PBEsol gives AuIn2 in Fm-3m an average volume per atom of 23.3 A^3/atom. When AuIn2 (Fm-3m) is measured, the volume is 22.91 Å³/atom (diffraction). rigid-ion Morse (force field) predicts that rhombohedral BaTiO3 in R3m (+1.5% uniaxial strain along [0001]) (remark: doubtful) has an average volume per atom of 12.9 A^3/atom. When unstrained BaTiO3 (R3m) is measured, the volume is 12.84 Å³/atom (diffraction). r2SCAN+rVV10 gives Ta2TiW in F-43m an average volume per atom of 16.9 A^3/atom. PET-MAD-S 1.6+D3(BJ) (machine-learned potential) predicts that half-Heusler AsLiZn (pressure: 12 GPa) has an average volume per atom of 14.4 A^3/atom. LDA predicts that ScGaN2 in R-3m has an average volume per atom of 10.1 A^3/atom. r2SCAN predicts that IrSi2 in Fm-3m has an average volume per atom of 15.2 A^3/atom. PBEsol gives CuS2Ti in P-3m1 an average volume per atom of 14.6 A^3/atom. LDA gives BeCd3Te4 in P-43m an average volume per atom of 29.6 A^3/atom. r2SCAN predicts that Li3N in Fm-3m has an average volume per atom of 7.6 A^3/atom. As measured, Li3N (P6/mmm) has a volume of 11.36 Å³/atom (diffraction). r2SCAN+rVV10 predicts that BiF6NaTl2 in R-3 has an average volume per atom of 17.4 A^3/atom. rev-vdW-DF2 predicts that BInN2 in Cmm2 has an average volume per atom of 14.1 A^3/atom. r2SCAN+rVV10 predicts that PbTe2 in I4/mcm has an average volume per atom of 33.0 A^3/atom. r2SCAN gives Li3VS4 in I-42m an average volume per atom of 20.6 A^3/atom. r2SCAN+rVV10 predicts that Lu4RuTe2 in I4/mcm has an average volume per atom of 27.1 A^3/atom. PBE gives Ag2Ga3 in P-3m1 an average volume per atom of 19.6 A^3/atom. r2SCAN+rVV10 gives Mg3S2Te in Imm2 an average volume per atom of 25.6 A^3/atom. r2SCAN+rVV10 predicts that Cs2InBiH2 in Imm2 has an average volume per atom of 30.7 A^3/atom. LDA gives Mg3O4Sr in Pm-3m an average volume per atom of 11.5 A^3/atom. PBEsol gives HNa in Fm-3m an average volume per atom of 13.8 A^3/atom. In the lab, it shows a volume of 14.53 Å³/atom (diffraction). PBE predicts that Ho2NbO7Tm in Cm has an average volume per atom of 13.3 A^3/atom. PET-OMat-S (machine-learned potential) predicts that Cs2AuSbCl6 in Fm-3m has an average volume per atom of 31.6 A^3/atom. r2SCAN predicts that LiS2Sb in Fd-3m has an average volume per atom of 20.5 A^3/atom. GFN1-xTB (tight binding) gives alpha-Sn in Fd-3m an average volume per atom of 34.4 A^3/atom. Measurements on Sn (Fd-3m) find a volume of 34.19 Å³/atom (diffraction). r2SCAN gives FeMoO7V in P-1 an average volume per atom of 14.3 A^3/atom. Measurements on it find a volume of 14.30 Å³/atom (153 K, diffraction). PBE predicts that Pd3Se2Tl2 in R-3m has an average volume per atom of 22.0 A^3/atom. PBE predicts that NaFeF3 in R-3 has an average volume per atom of 13.6 A^3/atom. Experiment gives NaFeF3 (Cmcm) a volume of 11.95 Å³/atom (300 K, diffraction). r2SCAN predicts that Au4CsTh in P6/mmm has an average volume per atom of 29.2 A^3/atom. r2SCAN predicts that CuHf2Rh in Fm-3m has an average volume per atom of 17.1 A^3/atom. r2SCAN predicts that As2Cu3KO10 in C2/m has an average volume per atom of 13.2 A^3/atom. PBE predicts that layered hexagonal MgMoN2 ((0001) plane strained biaxially by +2%) has an average volume per atom of 10.3 A^3/atom. As measured, unstrained MgMoN2 (P63/mmc) has a volume of 9.68 Å³/atom (298 K, diffraction). r2SCAN+U predicts that CsMnVO4 in R-3m has an average volume per atom of 20.4 A^3/atom. r2SCAN gives CoFeSi2 in P2_1 an average volume per atom of 10.7 A^3/atom.